DFT results

NiAuZn2 (space group P4/mmm) by DFT-r2SCAN → ħω_p 7.32 eV, rms Fermi velocity ⟨v_F²⟩^(1/2) 8.54 ×10⁵ m/s, ρ·λ 8.01 ×10⁻¹⁶ Ω m², lowest Drude plasma frequency 7.24 eV, highest plasma frequency ω$_{p}$ in any direction 7.48 eV, resistivity–mean free path product along the best axis 7.97 ×10⁻¹⁶ Ω m²
cubic CsORb (space group F$\bar{4}$3m) by DFT-PBEsol → low-frequency dielectric constant 12.9
zinc-blende magnesium telluride, uniaxial strain ∥ [111]: -4.5% by DFT-r2SCAN → computed direct band gap 2.895 eV; vs experiment: unstrained MgTe (F-43m): band gap 3.6 eV
tetragonal Ga$_{2}$RuTi$_{2}$ (space group P4/mbm) by DFT-r2SCAN → absorptive part of the interband relative permittivity at 3 eV 17, absorptive part of the interband relative permittivity at 5 eV 5.6